BaPdAg (space group C2/m) | r2SCAN meta-GGA | mean Bader charge (Ba) 1.23 e | mean Bader charge (Pd) -0.72 e | mean Bader charge (Ag) -0.51 e
AgGaTeSe (space group Cc) | r2SCAN and r2SCAN+rVV10 | largest Pockels coefficient 8.19 pm/V | largest n3r 220 pm/V | largest n3r over the permittivity along the field 19.1 pm/V
BaCoO2 (space group P3121), absolute temperature 300 K | r2SCAN+U | lattice thermal conductivity within one 100 nm grain (a) 1.7 W/(m K) | lattice thermal conductivity within one 100 nm grain (b) 1.7 W/(m K) | lattice thermal conductivity within one 100 nm grain (c) 2.1 W/(m K)
gallium monoselenide (space group Fm-3m) | PET-MAD-S 1.6 (machine-learned potential) | bulk modulus 64 GPa [experiment: GaSe (P-6m2): bulk modulus = 34 GPa (give or take 2, by compression)]
CoSnO3 (space group R-3), -3% uniaxial strain along [0001], other dimensions held | BEEF-vdW | magnetic moment 0.60 μB/atom
orthorhombic Ca3AsN, absolute temperature 600 K | r2SCAN meta-GGA | median free path (heat carriers) 1.2 nm | median speed (heat carriers) 2.3 km/s | median lifetime (heat carriers) 0.59 ps
crystalline Hf3WN4 gate on a-HfO2 | r2SCAN with HSE06 band edges (remark: a learned potential made the glass; doubtful) | hole barrier 3.475 eV
I4/mcm Ta2Ni(101) on P6/mmm Li3N(11-20) | r2SCAN+rVV10 | shortest distance across 1.93 Å